First-principles data

With rev-vdW-DF2, we obtain for cubic barium phosphide Ba₂P (Fm3̄m) a lowest zone-center optical phonon frequency (negative if imaginary) of 77.79 1/cm. Calculations on lithium substituting for calcium in orthorhombic strontium calcium silicide SrCaSi (Pnma) (in the growth that favours it most) with r2SCAN with HSE06 band edges yield a formation energy ΔE_f with the Fermi level at the center of the bandgap of 0.39 eV. With r2SCAN+rVV10, we obtain for orthorhombic P (Amm2) a modulus of rigidity of 16.4 GPa, a Young's modulus of 40.4 GPa, a ν of 0.23, a crystallographic density D_x of 2.40 g/cm3, a bulk modulus (K) of 16.6 GPa and an A^U of 6.3. Experimentally, P (black, Cmce) has a bulk modulus of 30 GPa. Experimentally, P (plastic crystal phase) has a shear modulus of 1.8 GPa. Experimentally, P (white, I-43m) has a Young's modulus of 4.61 GPa and a Poisson's ratio of 0.335. Experimentally, P (yellow, I-43m) has a density of 1.83 g/cm³ (288 to 293 K). With r2SCAN, we obtain for hexagonal ordered BaMgGe₀.₅Si₀.₅ (P6̄m2) a convex hull distance ΔE_hull of 91 meV/atom, an E_coh per atom of 3.14 eV atom⁻¹ and a crystallographic density D_x of 3.82 g/cm3. With PBEsol, we obtain for the cadmium telluride CdTe (remark: without LO-TO splitting) a top zone-centre optical mode of 142 1/cm. In the lab, it shows a highest zone-centre phonon of 141 cm⁻¹ (Raman scattering). With r2SCAN, we obtain for monoclinic AsKO₅Zr (C2/c) a lowest zone-center optical phonon frequency (negative if imaginary) of 68.08 1/cm, an average ε_∞ of 3.374 and an isotropically averaged refractive index n(λ → ∞) of 1.837. With HSE06, we obtain for hydrogen at an interstitial site in tetragonal BCu₂GaS₄ (I4̄) a (1-/1+) transition level above the valence band of 1.19 eV and a (1-/1+) transition level below the conduction band of 1.89 eV. Calculations on monoclinic ordered CdSnSb₀.₅P₁.₅ (C2) with Boltzmann equation in r2SCAN+rVV10 yield a Wigner coherence term as a fraction of the total lattice thermal conductivity at 300 K (r2SCAN, Boltzmann transport) of 0.55 %, a ratio of κ_L in the most conductive direction to that in the least conductive at 300 K (Boltzmann transport, r²SCAN) of 1.21, a κ_lat along the lowest-conductivity axis (T = 300 K, BTE, r²SCAN) of 7.62 W m⁻¹ K⁻¹, an average phonon linewidth-to-frequency ratio at 300 K from the Boltzmann transport equation with r2SCAN of 0.83 % and a lattice thermal conductivity (κ_xx + κ_yy + κ_zz)/3 at 300 K (r2SCAN, BTE) of 8.38 W m⁻¹ K⁻¹.